Within DFT-r2SCAN, SrAg2In5 (space group Immm) is found to have a number of electrons in occupied 4d states per Ag atom of 9.8, an occupied Ag 4d band centre relative to EF of -5.50 eV, a number of electrons in occupied 5s states per In atom of 1.2, an occupied In 5s band centre relative to EF of -5.46 eV, a number of electrons in occupied 5p states per In atom of 2.2 and an occupied In 5p band centre relative to EF of -3.19 eV.
Within r2SCAN+D3(BJ)-ATM, tetragonal AlBa3O4F (space group I4/mcm, #140) is found to have a hole eff. mass (directional harmonic avg.) of 1.903 m₀.
triclinic C24H16Cu2FeI4N8 (space group P-1, #2) was studied in r2SCAN+rVV10, where its C44 equals 11.9 GPa, its C55 equals 6.9 GPa, its C66 equals 4.8 GPa, its C14 equals 7.7 GPa, its C15 equals -1.9 GPa and its C16 equals -2.8 GPa.
Within DFT-r2SCAN, cubic plutonium bismuth hydride (Pu3BiH3) (space group Pm-3n, #223) is found to have a μ_0M_s of 1.62 T and a spin polarisation P(EF) of 98 %.
Within r2SCAN+rVV10, P4mm PbTiO3(100) on Fm-3m ThO2(111) is found to have a work of separation of 1.23 J m⁻², a shortest nearest-neighbour distance across the interface of 1.82 Å and a dipole-induced potential shift at the interface of 0.39 eV.
the rhodium(110)/strontium germanate (10-1) interface was studied in r2SCAN+rVV10 (remark: this method failed a lab check: work of separation), where its work of separation equals 0.88 J m⁻².
rhombohedral sodium thallium calcium chloride (Na3Tl3CaCl8) (space group R-3m, #166) was studied in r2SCAN+rVV10, where its average QTAIM charge of Na equals 0.88 e, its average QTAIM charge of Tl equals 0.73 e, its average QTAIM charge of Ca equals 1.59 e and its average QTAIM charge of Cl equals -0.80 e.
Within r2SCAN with HSE06 band edges, an As(Ga) center in orthorhombic Al2Ga2As2O9 (space group Pbam, #55) (remark: further charges may be stable) is found to have a no-phonon line energy for electron trapping by the defect in charge state +2 of 2.78 eV, a Franck–Condon relaxation energy on electron trapping by the +2 charge state of 1.52 eV, a mean phonon energy of the q → q − 1 electron-capture transition with q = +2 of 53 meV, a HR factor S, lower limit (e⁻ capture, charge state +2) of 28.9, a classical activation energy for non-radiative electron capture by a centre of charge +2 of 0.26 eV and a vertical emission energy for radiative electron capture by the +2 state of 1.26 eV.
An As(Se) center in monoclinic cesium indium selenide (CsInSe2) (space group C2/c, #15) was studied in r2SCAN+rVV10, against HSE06's band edges, where its position of the defect's donor level below E_CBM equals 2.25 eV, its acceptor ionization energy equals 1.50 eV, its depth ΔE of the deepest defect level from the closer of Ec and Ev equals 1.22 eV, its acceptor PL peak energy equals 1.02 eV and its classical energy barrier to non-radiative capture at the defect equals 0.55 eV.
Within DFT-r2SCAN, Li2CaSiO4 (space group I-42m) (at 300 K) is found to have a third- to second-order force ratio F3/F2 in percent at classical thermal displacements of 15, a four-phonon scattering as a percentage of all scattering of heat-carrying phonons of 12 and a percent of lattice heat conduction due to interband phonon tunneling of 5.
Holes in MgHg3Se4 (space group P-43m) was studied in r2SCAN + spin-orbit coupling (remark: The undoped crystal's own electrons and holes change the coefficient by 10 μV/K or more up to 10¹⁸ per cm³ at 300 K, up to 10¹⁹ at 600 K and up to 10²⁰ at 900 K, and the second set's often at heavier doping and lower temperature too. Those values, of which some even have their sign reversed, hang on the gap, and on giving electrons and holes the same relaxation time. r2SCAN usually makes a gap too narrow. HSE06 gives these bands a gap of 0.65 eV), where its (S²σ/τ)_max at room temperature equals 9.1 ×10¹⁰ W/(m K² s), its (S²σ/τ)_max at T = 600 K equals 33 ×10¹⁰ W/(m K² s) and its (S²σ/τ)_max at T = 900 K equals 60 ×10¹⁰ W/(m K² s).
Within r2SCAN+rVV10, orthorhombic rubidium thallium selenide (RbTlSe3) (space group Cmc2_1, #36) is found to have an average QTAIM charge of Rb of 0.80 e, an average QTAIM charge of Tl of 0.54 e and an average QTAIM charge of Se of -0.45 e.
Within BEEF-vdW, monoclinic Ba2B6O13H4 (space group P2_1, #4) is found to have a volume per atom of 10.4 Å³ per atom. Experiment gives it a volume of 9.86 Å³/atom (296 K, diffraction).
orthorhombic Y-Pt-Zn compound Y2Pt3Zn (space group Fmmm, #69) was studied in DFT-r2SCAN, where its computed Eg equals 0.00 eV.
Within DFT-r2SCAN, AcCuPuO6 (space group C2) is found to have a spacing between the uppermost valence band and the next one of like spin of 0.02 eV.
Within r2SCAN+U, Sr4MnTiO8 (space group Cmmm) is found to have a maximum atomic magnetic moment μ_max of 2.56 μB, a μ_0M_s of 0.00 T and an energy of the lowest non-ferromagnetic order relative to the ferromagnetic state of -9 meV per magnetic atom.
Within DFT-r2SCAN, monoclinic tin tantalum niobium oxide (Sn2TaNbO7) (space group Cm, #8) (+3% strain along [001], no Poisson relaxation) is found to have a softest optical mode frequency at q = 0 (negative if unstable) of 58.33 1/cm, a relative permittivity εr (electronic contribution, averaged over directions) of 5.455 and a n_avg (long-wavelength limit, mean over directions) of 2.336.
Within DFT-HSE06, monoclinic yttrium zinc platinum oxide (Y2ZnPtO6) (space group P2_1/c, #14) is found to have a computed Eg of 3.53 eV.
ZrMnRh2 (space group Fm-3m) was studied in DFT-r2SCAN, where its ratio of absorption cross-section to particle volume for a small sphere suspended in water at wavelengths of 400 to 700 nm equals 13 μm²/μm³ and its ratio of absorption cross-section to particle volume for a small sphere suspended in water at wavelengths of 700 to 1350 nm equals 5.1 μm²/μm³.
cubic Sc-Ru-Pd-Al compound ScRuPdAl (space group F-43m, #216) was studied in DFT-r2SCAN, where its g(EF) equals 0.18 per eV per atom.
Within DFT-r2SCAN, the tetragonal Zr3GeO8 (001) surface (space group I-42m, #121) (remark: on the second side of (001), next to O and Zr) is found to have an Ea(H2* dissociation, r2SCAN) of 0.75 eV, an activation barrier Ea for dissociative adsorption of H2(g) calculated with the r2SCAN functional of 0.639 eV, a r2SCAN dissociative adsorption energy of H2 (adjacent fragments) of 0.49 eV and a H2 dissociation TS energy (r2SCAN) of 0.64 eV.
Mo6GeSi (space group Pm-3) was studied in DFT-r2SCAN, where its principal EFG component Vzz at the Mo site equals 3.84 ×10²¹ V/m², its ηQ(Mo) equals 0.45, its modulus of the molybdenum nuclear quadrupole coupling e²Qq/h equals 2.04 MHz, its highest pure quadrupole resonance frequency of molybdenum equals 0.591 MHz, its principal EFG component Vzz at the Ge site equals 0.00 ×10²¹ V/m² and its principal EFG component Vzz at the Si site equals 0.00 ×10²¹ V/m².
Within TASK, monoclinic ordered Mg0.25Zn0.75S0.25Se0.75 (space group Cm, #8) is found to have a computed Eg of 3.26 eV.
trigonal cesium manganese plutonium fluoride (CsMnPuF6) (space group P312, #149) was studied in DFT-HSE06, where its computed Eg equals 3.72 eV.
Within DFT-r2SCAN, tetragonal gold antimonide (Au5Sb) (space group P4/mmm, #123) is found to have a mean Au Bader volume of 19.0 Å3 and a mean Sb Bader volume of 19.1 Å3.
Within r2SCAN+rVV10 with HSE06 band edges, a C(As) center in tetragonal ordered Mg0.5Cd0.5SnAs2 (space group I-4, #82) is found to have a (1-/0) charge transition level above the VBM of 0.02 eV and a (1-/0) charge transition level below the CBM of 0.82 eV.
cubic Ag3AsO4 (silver orthoarsenate) (space group P-43n, #218) was studied in HSE06 + spin-orbit coupling, where its undoped electrical conductivity over relaxation time at 900 K equals 0.0060 ×10¹⁸ per Ω m s.
tetragonal Ta-Cu compound TaCu5 (space group P4/mmm, #123) was studied in DFT-r2SCAN, where its C11 equals 201 GPa, its C12 equals 151 GPa, its C13 equals 160 GPa, its C33 equals 180 GPa, its C44 equals 112 GPa and its C66 equals 60.6 GPa.
P-type conduction in monoclinic lithium zinc tin selenide (Li2ZnSnSe4) (space group Pc, #7) was studied in HSE06 + spin-orbit coupling, where its (S²σ/τ)_max at room temperature equals 6.5 ×10¹⁰ W/(m K² s), its (S²σ/τ)_max at T = 600 K equals 17 ×10¹⁰ W/(m K² s) and its (S²σ/τ)_max at T = 900 K equals 24 ×10¹⁰ W/(m K² s).
monoclinic C6H6Se4 (space group P2_1, #4) (at 1 GPa) was studied in rVV10 (remark: doubtful), where its hole eff. mass (directional harmonic avg.) equals 1.454 m₀.
LaAuGe3 (space group Cmcm) was studied in DFT-r2SCAN, where its Fermi-level DOS including spin-orbit effects equals 0.37 per eV per atom.
P-type conduction in tetragonal gold gallium selenide (AuGaSe2) (space group P4_2/m, #84) was studied in r2SCAN + spin-orbit coupling, where its Seebeck coefficient S at T = 900 K and doping concentration 1e+18 cm⁻³ equals 685 μV K⁻¹, its Seebeck coefficient S at T = 900 K and doping concentration 1e+19 cm⁻³ equals 487 μV K⁻¹, its Seebeck coefficient S at T = 900 K and doping concentration 1e+20 cm⁻³ equals 293 μV K⁻¹ and its Seebeck coefficient S at T = 900 K and doping concentration 1e+21 cm⁻³ equals 122 μV K⁻¹.